First-principles data

| Formula | Space group | System | Method | Remark | Result | experiment |
|---|---|---|---|---|---|---|
| film of I41md NbP(103) on C2/m In2Si2O7(110) | - | - | r2SCAN+rVV10 | - | smallest cross-interface atomic separation 2.17 Å; interface dipole barrier 0.21 eV | - |
| In2Se (diindium selenide) | Cmcm | - | r2SCAN+rVV10 | - | formation energy per atom -0.40 eV/atom | - |
| HgS8Zr4 | R-3m | - | r2SCAN+rVV10 | - | effective hole mass parallel to the ab plane 0.51 m_e; c-axis hole effective mass 0.12 m_e | - |
| TaNb2W2 | Cmcm | - | DFT-r2SCAN | - | average volume per atom 17.0 Å^3/atom | - |
| C3Te2Y8 | C2/m | - | DFT-r2SCAN | - | Y–C nearest-neighbor distance 2.47 Å; Y–Te nearest-neighbor distance 3.03 Å | - |
| YMo2Fe10 | Immm | - | DFT-r2SCAN | - | dNN(Mo–Mo) 2.35 Å; dNN(Fe–Fe) 2.42 Å; Y–Fe nearest-neighbor distance 2.98 Å | - |
| orthorhombic silver indium disulfide | - | - | DFT-r2SCAN | - | average volume per atom 24.6 Å^3/atom | volume 24.22 Å³/atom (diffraction) |
| RhGa3 | P42/mnm | (100) surface, ending in 2 Ga over 2 Ga and Rh | DFT-r2SCAN | - | WF 4.58 eV | - |
| ordered inverse spinel dimagnesium titanate | - | - | DFT-r2SCAN | - | ion-clamped dielectric constant 3.79; ε0 − ε∞ 11.1; refractive index 1.95; birefringence δ 0.027; R (below Eg) 0.103; electronic polarizability αe 8.62 Å³ per formula unit | Mg2TiO4 (cubic, Fd-3m): refractive index 1.959 (at 589 nm) |
| Cu3Au(111)/BeAl2O4(100) interface | - | - | r2SCAN+rVV10 with HSE06 band edges | - | n-type barrier height 5.12 eV | - |
| P2Se6SmTl | P21 | - | r2SCAN and r2SCAN+rVV10 | - | refractive index for light polarized along the b axis 2.711; refractive index for light polarized at θ = 59° from z and φ = 180° from x 2.723; refractive index for light polarized at θ = 31° from z and φ = 0° from x 2.762 | - |
| amorphous B10W77Zr13 | - | - | DFT-r2SCAN | a learned potential made the glass; this method failed its lab check | total thermal conductivity κ_tot at 600 K 10.2 W/(m K) | - |
| RaMoN3 | C2/m | - | DFT-r2SCAN | - | ΔE_hull 37 meV atom⁻¹; cohesive energy 4.93 eV/atom; calculated density 6.92 g/cm^3; energy of formation including the spin-orbit interaction -0.633 eV/atom | - |
| film of Fmmm Cs2P3(001) on Pm-3m CsCl(110) | - | - | r2SCAN+rVV10 | - | work per unit area to separate the interface into two free surfaces 0.185 J m⁻²; smallest cross-interface atomic separation 3.37 Å; interface dipole barrier -0.295 eV | - |
| 3R-silver indium oxide | - | - | DFT-r2SCAN | - | calculated density 7.166 g/cm^3; mean nearest-neighbour distance 2.108 Å; unit cell dimension a 3.284 Å; c 18.95 Å; avg. distance from In to its 6 NNs 2.180 Å | a = 3.276, c = 18.875 Å (3-layer polytype, powder X-ray diffraction) |
| I4InNp | C2/c | - | r2SCAN+rVV10 | - | cohesive energy 3.29 eV/atom; calculated density 5.37 g/cm^3; energy of formation including the spin-orbit interaction -1.005 eV/atom | - |
| CSbY3 | Cmmm | - | DFT-r2SCAN | - | imaginary dielectric function ε2 (interband only) at 0.5 eV 23; imaginary dielectric function ε2 (interband only) at 0.75 eV 21; imaginary dielectric function ε2 (interband only) at 1 eV 16; imaginary dielectric function ε2 (interband only) at 1.25 eV 12; imaginary dielectric function ε2 (interband only) at 1.5 eV 12; imaginary dielectric function ε2 (interband only) at 2 eV 10 | - |
| Au6Cs3KS5 | P31m | - | r2SCAN+rVV10 | - | Vzz at the Cs nucleus 4.55 ×10²¹ V/m²; quadrupole asymmetry parameter for cesium 0.91; magnitude of e²qQ/h at the Cs site 0.377 MHz; highest nuclear quadrupole resonance frequency of cesium 0.074 MHz; Vzz at the K nucleus -1.42 ×10²¹ V/m²; quadrupole asymmetry parameter for potassium 0.00 | - |
| film of P-6m2 WC(10-10) on Fm-3m LiH(100) | - | - | r2SCAN+rVV10 | this method failed a lab check: work of separation | work per unit area to separate the interface into two free surfaces 0.621 J m⁻² | - |
| CdCu2S4Si | I-42m | - | DFT-r2SCAN | - | G_Hill 31.55 GPa; Hill-averaged Young's modulus 83.86 GPa; elastic tensor component C11 112.9 GPa; elastic tensor component C12 72.95 GPa; elastic tensor component C13 66.89 GPa | - |
| ZrSe2Br2 | C2/m | Nb substituting for Zr, 1 in 10 | r2SCAN+D3(BJ) | - | net magnetic moment of the simulation cell (spin only) 1 Bohr magnetons; largest single-site spin moment (m_max) 0.658 Bohr magnetons | - |
| Ni3Si2Y2 | C2/m | - | DFT-r2SCAN | - | Vzz at the Y nucleus 7.48 ×10²¹ V/m²; quadrupole asymmetry parameter for yttrium 0.35; Vzz at the Si nucleus 1.35 ×10²¹ V/m²; quadrupole asymmetry parameter for silicon 0.21 | - |
| TaCo2Cu | P4/mmm | neutral Ta-on-Co antisite, 32-atom cell, from the pure elements | DFT-r2SCAN | - | E_f 1.81 eV | - |
| Fe8La3Mg | R3m | - | r2SCAN + SOC | - | theoretical (BH)_max 172 kJ/m³; spin contribution to the magnetization 0.98 T | - |
| B5GeSi | Cm | - | G₀W₀@r2SCAN, before the exciton | - | computed G₀W₀ quasiparticle gap (excitonic effects neglected) 2.14 eV | - |
| Bi2FeO8Pd3 | P-1 | temp. 300 K | r2SCAN+U | metallic, and in good metals electrons carry most of the heat; the lattice part leaves out scattering by electrons, so may be too high | intragrain lattice thermal conductivity along a for a grain size of 100 nm 2.5 W/(m K); lattice thermal conductivity along the b axis within a single 100 nm grain 3.5 W/(m K); lattice thermal conductivity κL of an individual 100 nm crystallite along the c axis 3.1 W/(m K) | - |
| CH5Br3SZn | P1 | - | r2SCAN+rVV10 | - | Zn 3d PDOS per atom integrated over occupied states 10; occupied Zn 3d band centre relative to the VBM -5.59 eV; C 2p PDOS per atom integrated over occupied states 3.4; H 1s PDOS per atom integrated over occupied states 0.7; occupied H 1s band centre relative to the VBM -6.34 eV; S 3p PDOS per atom integrated over occupied states 3.9 | - |
| amorphous 32.8Al2O3–47.3SiO2–16B2O3–3.8P2O5 (mol%) | - | - | r2SCAN+rVV10 | a learned potential made the glass | mass density (ρ) 2.411 g/cm^3; elastic modulus 74.1 GPa; mean cation coordination number 3.89; mean bond distance 1.649 Å; formation energy per atom -2.92 eV/atom | - |
| monoclinic SiP2O7 | P21/c | at 300 K | DFT-r2SCAN | - | intragrain lattice thermal conductivity along a for a grain size of 100 nm 7.2 W/(m K); lattice thermal conductivity along the b axis within a single 100 nm grain 4.7 W/(m K); lattice thermal conductivity κL of an individual 100 nm crystallite along the c axis 5.1 W/(m K) | - |
| Ba2RhPtZn6 | Fm-3m | - | DFT-r2SCAN | - | unscreened free-electron (Drude) plasma energy 3.54 eV; energy of the lowest plasmon mode 10.62 eV; solar absorptance of an opaque sample 59 %; visible transmittance T_vis at a film thickness of 10 nm 38 %; average imaginary part of the interband relative permittivity (800–2500 nm) 7.7 | - |
| Co3GeNb2 | P63/mmc | - | DFT-r2SCAN | - | average volume per atom 13.7 Å^3/atom | - |
| As2Fe3Hf2 | R3m | - | DFT-PBEsol | - | hole effective mass (harmonic mean over directions) 0.461 m_e | - |